Simulation summary

Q: What does r²SCAN+rVV10 give for AlFrS2 in C2/c, no. 15?
A: The mean Bader effective charge QB of Fr is 0.85 e, the mean Bader effective charge QB of Al is 2.35 e and the mean Bader effective charge QB of S is -1.60 e.

Q: What does DFT (r2SCAN) give for In4RhSc5 in P4/mmm, no. 123?
A: The maximum ρλ over the transport axes is 24.0 ×10⁻¹⁶ Ω m² and the charge-current spin polarization Pj is -5 %.

Task: estimate the DFT (r2SCAN) result for rock-salt titanium(III) nitride in Fm-3m, no. 225 (at 600 K).
Answer: cubic force at classical thermal amplitudes (% of harmonic) 18, percentage share of four-phonon interactions in the scattering of heat-conducting phonons 38 and 100 × κC/(κP + κC) 1

Task: estimate the DFT (r2SCAN) result for Zn3Au2 in Cmcm, no. 63.
Answer: ε′(633 nm) -18 and imaginary part of the dielectric constant at a wavelength of 633 nm 17

Q: What does SevenNet-l3i5 (machine-learned potential) give for Ga2CoRh3 in P2/m, no. 10?
A: The softest optical mode frequency at q = 0 (negative if unstable) is 66.27 cm⁻¹.

Task: estimate the r²SCAN+rVV10 result for B1 magnesium telluride.
Answer: volume 26.1 Å^3/atom
Experiment gives MgTe (P63mc) a volume of 33.00 Å³/atom (diffraction).

Task: estimate the DFT (r2SCAN) result for the neutral Ca vacancy in PtCa2N2 in I4/mmm, no. 139.
Answer: net moment change per monovacancy (ΔM_vac) 0.35 Bohr magnetons

Q: What does r²SCAN+rVV10 and r²SCAN give for Sr4AsNTe in Cmcm, no. 63?
A: The position of the strongest infrared absorption band is 344 cm⁻¹, the IIR of the strongest band is 1275 km/mol, the sum of IR intensities is 4751 km/mol and the highest polar LO phonon frequency is 410 cm⁻¹.

Task: estimate the hybrid DFT (HSE06) result for the S vacancy in Cd2HgSeS2 in Cmc21, no. 36 (remark: further charges may be stable).
Answer: (2+/0) thermodynamic transition level above the valence band edge 0.93 eV and (2+/0) thermodynamic transition level below the conduction band edge 0.46 eV

Q: What does PET-OMAD-S (machine-learned potential) give for SrRuSi2 in P21/m?
A: The volume is 18.8 Å^3/atom.

Task: estimate the DFT (r2SCAN) result for GaYLa2 in Cmcm, no. 63.
Answer: volume 32.2 Å^3/atom

Q: What does r²SCANh give for GaTlO2 in Ima2, no. 46?
A: The high-frequency dielectric constant is 4.92, the lowest optical phonon frequency at Γ is 58 cm⁻¹ and the highest Γ-point phonon frequency including LO–TO splitting is 788 cm⁻¹.